{"compound": "Au2SrAs2", "space_group": "I4/mmm, no. 139", "method": "BLYP", "volume [Å³ per atom]": 24.8}
{"compound": "Ra2Ga2O5", "space_group": "Pbca", "method": "r2SCAN meta-GGA", "volume [Å³ per atom]": 16.9}
{"compound": "Ag3CaTe3", "space_group": "R-3, no. 148", "method": "r2SCAN+rVV10", "volume [Å³ per atom]": 27.4}
{"compound": "VIrO5", "space_group": "Pnma, no. 62", "method": "r2SCAN+U", "volume [Å³ per atom]": 15.3}
{"compound": "PtZr3Hf3Sb2", "space_group": "P-62m, no. 189", "system": "-1% biaxial strain in the (0001) plane", "method": "DFT (PBEsol)", "volume [Å³ per atom]": 20.8}
{"compound": "antiferrodistortive TiSrO3", "method": "rigid-ion Morse (force field)", "remark": "doubtful", "volume [Å³ per atom]": 12.1, "experiment": "volume 11.84 Å³/atom (diffraction)"}
{"compound": "LaScAsTe", "space_group": "R3m", "method": "OFR2", "volume [Å³ per atom]": 26.4}
{"compound": "Sn3GeSi8", "space_group": "Cm, no. 8", "method": "GFN1-xTB (tight binding)", "volume [Å³ per atom]": 26.2}